Simulation summary

[r2SCAN meta-GGA] ZnHf₆N₃ (P2₁/m, #11): plasma frequency = 2.36 eV, rms Fermi velocity = 2.65 ×10⁵ m/s, resistivity times mean free path = 25.6 ×10⁻¹⁶ Ω m², lowest plasma frequency = 1.76 eV, highest plasma frequency = 3.04 eV, resistivity times mean free path along best axis = 16.1 ×10⁻¹⁶ Ω m²
[r2SCAN meta-GGA] Mg₂CdSc₆In₃ (C2/m, #12), -1.2% biaxial strain in the (100) plane (remark: without LO-TO splitting): highest zone-center phonon frequency = 287 cm⁻¹
[r²SCAN+rVV10] amorphous lanthanum aluminum titanium oxide (Al/(La+Al+Ti) = 0.31, Ti/(La+Al+Ti) = 0.16) (remark: a learned potential made the glass; this method failed its lab check; its conductivities tend to be low): Allen-Feldman thermal conductivity at 300 K = 0.748 W/(m K), thermal diffusivity at 300 K = 0.343 mm²/s
[r2SCAN meta-GGA] Ti6ZnGa (P-6m2): formation energy = -0.06 eV per atom
[r2SCAN meta-GGA] ScMgZr₂O (P4/mmm, #123): field gradient Vzz (O) = -1.36 ×10²¹ V/m², field gradient's asymmetry (O) = 0.00, quadrupole coupling size (O) = 0.840 MHz, highest NQR line (O) = 0.252 MHz
[r2SCAN meta-GGA] Sc₃Se₂S (Immm, #71): field gradient Vzz (Se) = -3.02 ×10²¹ V/m², field gradient's asymmetry (Se) = 0.99, field gradient Vzz (S) = 1.89 ×10²¹ V/m², field gradient's asymmetry (S) = 0.52, quadrupole coupling size (S) = 3.18 MHz, highest NQR line (S) = 1.66 MHz
[DFT (PBEsol)] A15 Nb₃Ir: volume = 16.6 Å³ per atom [experiment: volume = 16.89 Å³/atom (diffraction)]
[r2SCAN meta-GGA] TlBe₂(BO₃)F₂(0001) (R32, #155), outermost layer a half layer of Tl, subsurface F, from the bulk band edges: surface ionization energy = 6.17 eV
[r²SCAN+rVV10 with HSE06 band edges] AgCd₂InSe₄ (I-42m, #121), substitutional strontium on the silver site, in the growth that favours it most: formation energy with Fermi level in mid gap = 1.01 eV
[r2SCAN meta-GGA] Ag₄Cu₃AuSb₄ (I-42m, #121): formation energy = 0.06 eV per atom
[r2SCAN meta-GGA] Rh₂ZnGe (Fm-3m, #225): absorption of a small sphere in water (400 to 700 nm) = 15 μm²/μm³, absorption of a small sphere in water (700 to 1350 nm) = 6.9 μm²/μm³
[r²SCAN+rVV10] Im-3m Na(100) on I-42d AgGaS2(101): shortest distance across = 2.62 Å, interface dipole = -1.64 eV
[r2SCAN meta-GGA] La₅Ir₂AuIn₂ (P4/mbm, #127): mean Bader charge (La) = 1.34 e, mean Bader charge (Ir) = -1.78 e, mean Bader charge (Au) = -1.55 e, mean Bader charge (In) = -0.78 e
[BEEF-vdW] CoPd₄In₅ (P4/mmm, #123): density of states within about 0.2 eV of the Fermi level = 0.433 states/eV per atom, spin polarisation near the Fermi level = -9.10 %, largest spin moment on one atom = 0.840 μB
[r2SCAN meta-GGA] Rh2PdSn4 (C2/m): plasma frequency = 4.18 eV, rms Fermi velocity = 6.54 ×10⁵ m/s, resistivity times mean free path = 19.2 ×10⁻¹⁶ Ω m², lowest plasma frequency = 3.25 eV, highest plasma frequency = 4.64 eV, resistivity times mean free path along best axis = 15.7 ×10⁻¹⁶ Ω m²
[r²SCAN+rVV10] Sr₄Se₃ (R-3m, #166): calculated band gap = 0.00 eV